YAuPb (F-43m) / r2SCAN / net magnetic moment: 0.00 μB/atom
NiCuAl (No. 107) / MACE-MPA-0 (machine-learned potential) / formation energy: -0.36 eV/atom
Ir2P (No. 225) / r2SCAN / computed band gap: 0.00 eV
TiRu2Al (No. 123) / r2SCAN / density of states within about 0.2 eV of the Fermi level: 0.573 states/eV per atom / mean Fermi velocity: 4.342 10⁵ m/s
SiC (Imm2) / PET-OMAD-S (machine-learned potential) / volume: 11.2 Å³/atom; vs experiment: SiC (R3m): volume 10.35 Å³/atom (diffraction)
Li5Pd6In5 (No. 12) / r2SCAN+rVV10 / energy above competing phases: 35 meV/atom / states at Fermi level: 0.33 per eV per atom
hcp Hf (No. 194) / AM05 / volume: 21.5 Å³/atom; vs experiment: volume 22.35 Å³/atom (diffraction)
PdNi (No. 166), (10-10) facet, slab thickness = 6.2 Å / PBE / mean distance to the nearest neighbour: 2.500 Å / distance between the film's outermost nuclei: 5.058 Å / shortest distance between two atoms: 2.396 Å
fluorite-type LuH2, +1.5% (001) biaxial strain / r2SCAN / volume: 10.6 Å³/atom; vs experiment: unstrained LuH2 (Fm-3m): volume 10.62 Å³/atom (diffraction)
hexagonal Li2O2 (P63/mmc) / r2SCAN / density: 2.38 g/cm³ / energy above competing phases: -38 meV/atom; vs experiment: density 2.31 g/cm³ (hexagonal, 298 K)
Tl10SeI8 (No. 157) / PBE / net magnetic moment: 0.00 μB/atom
Li2ZnI4 (No. 62) / r2SCAN+rVV10 / density: 4.49 g/cm³ / energy above competing phases: 1 meV/atom / cohesive energy: 2.60 eV/atom
Na3Bi4Sb (No. 123) / r2SCAN+rVV10 / net magnetic moment: 0.00 μB/atom
rock-salt HfN (No. 225), F substituting for N, 1 of 16 replaced / SevenNet-0 (machine-learned potential) / substitution energy: 0.88 eV
InSnF3 (No. 129) / r2SCAN / formation energy: -2.12 eV/atom
HAlO2 (Pmn21), +3% biaxial strain in the (001) plane / PBE+D3(BJ) / mean electron effective mass: 0.37 m_e
rutile SnO2 (P42/mnm) / LDA / volume: 11.7 Å³/atom; vs experiment: volume 11.92 Å³/atom (diffraction)
SrYbHf2O6 (No. 26) / r2SCAN / net magnetic moment: 0.00 μB/atom
YAlO3 (R-3c) / r2SCAN / density: 5.39 g/cm³ / cohesive energy: 6.86 eV/atom; vs experiment: YAlO3 (orthorhombic perovskite, Pnma): density 5.35 g/cm³
Li2TiTeO6 (No. 34), (010) facet / r2SCAN+rVV10 / surface semilocal ionisation energy: 8.01 eV / surface semilocal electron affinity: 5.01 eV
NaCdO(OH) (Cmcm) / r2SCAN+rVV10 / density-of-states mass of the electrons: 0.29 mₑ / electron mass in the lightest direction: 0.24 mₑ / electron mass in the heaviest direction: 0.46 mₑ / electrons' distance to the next band at their edge: 2.59 eV / density-of-states mass of the holes: 4.32 mₑ / hole mass in the lightest direction: 0.51 mₑ
D022 VAl3 (I4/mmm), -2.4% uniaxial strain along [110] / PBEsol / lowest optical phonon at the zone centre (negative if imaginary): 223.7 cm⁻¹
ordered Sn1.5Ge1.5N4 (No. 6) / PBEsol (remark: doubtful) / hole mass (harmonic mean over directions): 2.119 m_e
Y2S3 (No. 167) / r2SCAN+rVV10 / formation energy: -2.40 eV/atom; vs experiment: Y2S3 (P21/m): formation enthalpy -1180 kJ/mol (298 K)
BaAuGe (Imm2) / PBEsol / phonon-limited resistivity at 300 K: 46.6 μΩ cm
La2SnSb4 (No. 115) / r2SCAN+rVV10 / formation energy: -0.83 eV/atom
TaV4P5 (No. 187) / r2SCAN / formation energy: -0.90 eV/atom
Mn2O(AsO4) (C2/c) / r2SCAN / formation energy: -1.75 eV/atom
RbYCr2O6 (No. 123), -3.6% strain along [100], no Poisson relaxation / HSEsol / computed band gap: 0.00 eV
ordered Ga0.6Al0.4As0.4Sb0.6 (No. 160) / LAK / computed widest gap near the Fermi level: 0.669 eV / computed gap between filled and empty levels: 0.669 eV
ordered In0.75Ga0.25Sb (No. 215) / PBEsol / density: 5.655 g/cm³ / mean distance to the nearest neighbour: 2.731 Å / lattice constant a: 6.420 Å / mean distance from Ga to its 4 nearest neighbours: 2.681 Å / mean distance from In to its 4 nearest neighbours: 2.814 Å
AlTiTaO6 (No. 113) / r2SCAN with independent particles and G0W0's gap, at long wavelengths / long-wave birefringence by independent particles: 0.102 / long-wave refractive index by independent particles: 2.11